Calculated properties

Calculations on PaO2I [Cmcm, orthorhombic] with r2SCAN+rVV10 shifted to the HSE06 gap yield a n (E ∥ a, λ = 589 nm) of 2.15, a n_b(589 nm) of 2.44 and a refractive index n_c at 589 nm of 2.48. With r2SCAN+rVV10, we obtain for C16H16N2O5S [P21, monoclinic] a hole effective mass along a of 2.5 mₑ and a m_h* along b of 27 mₑ. Calculations on Hf2TiS4Se2 [P-3m1] with LDA yield a shear modulus (VRH average) of 33.51 GPa, an isotropic Young's modulus in the Voigt–Reuss–Hill (VRH) scheme of 81.55 GPa, a C11 of 141.1 GPa, a C12 of 28.75 GPa and a C13 of 16.13 GPa. Calculations on HfTi4S10 [C2/m] (+1.6% biaxial strain in the (001) plane, other dimensions held) with PBEsol0 yield a theoretical band gap of 1.56 eV. Calculations on LaCeH2S2 [P-6m2, hexagonal] with r²SCAN yield a μ_0M_s of 0.11 T. Calculations on WC-type MoN [P-6m2] with LDA yield a bulk modulus B_0 of 395 GPa. When MoN (P63mc) is measured, the bulk modulus is 345 GPa (powder, synchrotron X-ray diffraction in a diamond anvil cell). Calculations on ZnTe [F-43m] with AM05 (remark: without LO-TO splitting) yield a maximum zone-center phonon frequency (no LO-TO splitting) of 177 cm-1. Measurements on it find a highest zone-centre phonon of 177 cm⁻¹ (zinc blende, single crystal, 300 K, off-resonance Raman). With r²SCAN, we obtain for MgGa2O2 [P-3m1, trigonal] a formation energy of -1.63 eV atom⁻¹.